Computed values

## GdTeO3F (P2_1/m)
r2SCAN results
mean Bader charge on gadolinium atoms: 2.30 e
mean Bader charge on tellurium atoms: 2.34 e
mean Bader charge on oxygen atoms: -1.27 e
mean Bader charge on fluorine atoms: -0.81 e

## AgTlRb2Br4 (Cmcm)
r²SCAN+rVV10 results
electric field gradient V_zz at Rb: 2.61 ×10²¹ V/m²
rubidium electric field gradient (EFG) asymmetry parameter: 0.50
magnitude of the Rb quadrupole coupling constant: 8.42 MHz
max. NQR freq. (Rb): 4.38 MHz
electric field gradient V_zz at Tl: -5.82 ×10²¹ V/m²
thallium electric field gradient (EFG) asymmetry parameter: 0.17

## NaZnPO4 (sodium zinc phosphate) (P2_1/c), nitrogen dopant on an oxygen site, Wyckoff position 4e at (0.31, 0.64, 0.09)
r²SCAN with HSE06 band edges results
ZPL energy for hole capture by the -1 charge state: 2.97 eV
reorganization energy for hole capture by the q = -1 defect: 1.21 eV
mean energy of the phonons coupled to hole capture by a centre of charge -1: 74 meV
lower bound on the Huang–Rhys factor S for hole capture in charge state -1: 16.4
emission peak energy for radiative hole capture in charge state -1: 1.76 eV

## V2Te2O9 (Fdd2)
r2SCAN results
elastic stiffness constant C11: 75.6 GPa
elastic stiffness constant C12: 14.9 GPa
elastic stiffness constant C13: 28.1 GPa
elastic stiffness constant C22: 75.8 GPa
elastic stiffness constant C23: 15.3 GPa
elastic stiffness constant C33: 90.0 GPa

## CaSn(BO3)2 (R-3)
Boltzmann equation in r²SCAN results
r2SCAN BTE coherent share of κ_lat at room temperature: 2.27 %
highest-to-lowest directional ratio of lattice thermal conductivity κ_l at room temperature obtained by solving the BTE with r2SCAN force constants: 1.69
lattice thermal conductivity along the least conductive direction at room temperature (r2SCAN): 7.70 W/mK
mean phonon Γ/ω at room temperature (r2SCAN BTE): 1.25 %
average lattice thermal conductivity at room temperature from the Boltzmann transport equation with r2SCAN: 11.16 W/mK

## GaAl3P2Sb2 (Amm2), -1% uniaxial strain along [001]
r²SCAN+D3(BJ) results
computed direct band gap: 0.831 eV

## Ba3V2O8 (barium orthovanadate) (R-3m)
r2SCAN results
direction-averaged coefficient of linear thermal expansion (CLTE) at room temperature: 15.4 ×10⁻⁶ K⁻¹
direction-averaged linear thermal expansivity at room temperature from a full quasi-harmonic calculation: 17.5 ×10⁻⁶ K⁻¹
mode-averaged Grüneisen parameter ⟨γ⟩ at room temperature: 1.72
thermal pressure coefficient at room temperature: 3.5 MPa/K
zero-point volume expansion: 0.64 % of volume
V(300 K): 16.16 Å^3/atom
lab value: volume = 15.79 Å³/atom (diffraction)

## Li6CdTl5 (Immm)
r2SCAN results
real part of the dielectric function at 633 nm: -25
imaginary relative permittivity (2nk) at 633 nm: 7.5

## CrSr3O5 (I4/mcm)
r²SCAN+U results
effective mass of electrons in the (001) plane: 5.0 m_0
electron effective mass along [001]: 1.5 m_0

## CaMgP2O7 (calcium magnesium pyrophosphate) (P-1), fluorine dopant on an oxygen site, 2i site at (0.37, 0.1, 0.66), under the growth conditions most favorable for the defect
r²SCAN with HSE06 band edges results
formation energy with the Fermi level at midgap: 1.06 eV

## Ca6ON2F3 (C2/m)
r2SCAN results
shear modulus G: 23.8 GPa
Young's modulus (Y): 64.2 GPa
Poisson's ratio: 0.35
ρ_calc: 3.01 g cm⁻³
incompressibility K: 68.2 GPa
universal anisotropy factor A_U: 24

## WO2 (tungsten dioxide) (P6_3/mmc)
r²SCAN+D4 results
ρ_calc: 10.37 g cm⁻³
E_compound − E_competing phases: 53 meV atom⁻¹
lab value: WO2 (P21/c): density = 10.8 g/cm³